DFT results

r2SCAN+D3(BJ)-ATM gives monoclinic Sr5CaO6 (space group C2/m) a static permittivity of 17.2. r2SCAN meta-GGA predicts that orthorhombic CaGa2S4 (calcium thiogallate) (space group Fddd) has a static permittivity of 10.3. As measured, it has a static permittivity of 15 (orthorhombic). r2SCAN meta-GGA gives orthorhombic BaSb2Xe5F22 (space group Fmmm) a static permittivity of 5.8. r2SCAN+U and HSE06 predicts that orthorhombic NiAl2O4 (nickel aluminate) (space group Imma) has a static permittivity of 8.5. Measurements on NiAl2O4 (alloy, Fd-3m) find a static permittivity of 8.04 (microwave measurement). r2SCAN+U and HSE06 predicts that monoclinic Mg5NiO6 (space group C2/m) has a static permittivity of 9.8. r2SCANh predicts that ZnAlON (space group Pmc21) has a static permittivity of 8.7. r2SCAN and r2SCAN+rVV10 gives tetragonal AgInGeSe4 (space group I-4) a static permittivity of 10.0. r2SCAN+U+rVV10 and HSE06 predicts that CdI2-type manganese(II) iodide has a static permittivity of 8.4. r2SCAN+U and HSE06 predicts that CaMn2F6 (space group P42/mnm) has a static permittivity of 7.2. r2SCAN meta-GGA gives trigonal Cs2PtF6 (cesium hexafluoroplatinate(IV)) (space group P-3m1) a static permittivity of 5.7. r2SCAN meta-GGA predicts that monoclinic ordered CaAl1.5Ga0.5Te4 (space group Pm) has a static permittivity of 13.8. DFT (PBEsol) predicts that β-NaFeO2-type zinc germanium nitride (uniaxial strain ∥ [100]: +2%, transverse dimensions constant) has a static permittivity of 11.0. DFT (PBEsol) gives SNAS (Sr3Al3Si2NbO14) a static permittivity of 12.5. DFT (PBEsol) gives tetragonal Mg2SiO4 (magnesium orthosilicate) (space group I-42d) a static permittivity of 9.5. Experiment gives Mg2SiO4 (forsterite, Pnma) a static permittivity of 6.22 (298 K, at 1 MHz). DFT (PBEsol) predicts that Sr2RuH6 (space group Fm-3m) (+1% biaxial strain in the (001) plane) has a static permittivity of 10.9. r2SCAN+U and HSE06 gives colquiriite-type LiCaCrF6 a static permittivity of 6.1. r2SCAN meta-GGA gives monoclinic La2Si2O7 (lanthanum disilicate) (space group P21/c) a static permittivity of 11.3. r2SCAN and HSE06 predicts that tetragonal MgZn2MnS4 (space group I-42m) has a static permittivity of 7.6. r2SCAN meta-GGA predicts that rhombohedral ordered Ga0.25Al0.75N (space group R3m) (using the InAl3N4 cell parameters) has a static permittivity of 9.4. r2SCAN+U and HSE06 predicts that orthorhombic Mg14ZnCrO16 (space group Pmmm) has a static permittivity of 10.7. r2SCAN meta-GGA predicts that rhombohedral ordered Mg0.5Hg0.5S (space group R-3m) (ε_biax = +1% in the (0001) plane) has a static permittivity of 8.1. r2SCAN and r2SCAN+rVV10 gives rhombohedral PbZrO3 (lead zirconate) (space group R-3) a static permittivity of 18.1. Measurements on PbZrO3 (Pbam) find a static permittivity of 200 (ceramic, at 1 MHz). r2SCAN+U and HSE06 gives cubic perovskite RbVF3 a static permittivity of 5.5. r2SCAN+U and HSE06 gives monoclinic MnF3 (manganese(III) fluoride) (space group C2/c) a static permittivity of 6.0. r2SCAN and r2SCAN+rVV10 predicts that DyCl3 (space group Cmcm) has a static permittivity of 8.0. DFT (PBEsol) gives trigonal As2O3 (arsenic trioxide) (space group P31c) (at p = 7.5 GPa) a static permittivity of 18.8. In the lab, As2O3 (senarmontite type, Fd-3m) at ambient pressure shows a static permittivity of 3.3. r2SCAN meta-GGA predicts that triclinic ScPS2Se2 (space group P1) (remark: doubtful) has a static permittivity of 13.7. r2SCAN and r2SCAN+rVV10 gives W2MoSe6 (space group P3m1) a static permittivity of 11.7. r2SCAN and HSE06 gives Ca2ScOsO6 (space group P21/c) a static permittivity of 20.8. r2SCAN meta-GGA predicts that rhombohedral Zn3Al2S5Se (space group R3) (ε_biax = -0.5% in the (0001) plane) has a static permittivity of 8.1. r2SCAN+U and HSE06 predicts that YFeO3 (space group P63/mmc) has a static permittivity of 20.5. r2SCAN meta-GGA predicts that Mg7SiN6 (space group Ibam) has a static permittivity of 13.0.